{"formula": "monoclinic K3TiBr7", "sg": "Cm", "xc": "DFT-HSE06", "calculated lowest direct bandgap [eV]": 2.03, "calculated band gap including spin-orbit coupling [eV]": 1.97}
{"formula": "monoclinic K3BP2", "sg": "C2/c", "xc": "DFT-HSE06", "calculated lowest direct bandgap [eV]": 2.60}
{"formula": "monoclinic LiSr2PtO6", "sg": "P2_1/c", "xc": "DFT-HSE06", "calculated lowest direct bandgap [eV]": 0.64}
{"formula": "Ca2CdAs2", "sg": "Cmc21", "xc": "HSE06+D3", "calculated lowest direct bandgap [eV]": 1.60, "mass per unit volume [g/cm3]": 4.79, "energy relative to competing phases [meV per atom]": -40, "measured": "band gap = 1.0 eV (UV/vis absorption)"}